With r²SCAN+rVV10, we obtain for MnAuTe$_4$ [No. 10] a bulk modulus of 32 GPa.

Calculations on Ba$_5$Nb$_4$O$_{15}$ [No. 164] with DFT (r2SCAN) yield a bulk modulus of 122 GPa.

With DFT (r2SCAN), we obtain for Ce2NiN3 [Immm] a bulk modulus of 195 GPa.

With r²SCAN+rVV10, we obtain for Sr3SnS4 [Pmm2] a bulk modulus of 52 GPa.

With RPBE, we obtain for rock salt PdH a bulk modulus of 159 GPa. In the lab, it shows a bulk modulus of 187 GPa (polycrystal, X-ray diffraction in a diamond anvil cell).

Calculations on Ca$_2$MgNi$_3$Ge$_4$ [No. 115] with DFT (r2SCAN) yield a bulk modulus of 91 GPa.

Calculations on HfTa$_3$N$_6$ [No. 11] with DFT (r2SCAN) yield a bulk modulus of 300 GPa.

With r²SCAN+rVV10, we obtain for SrPdSb [No. 194] a bulk modulus of 62 GPa.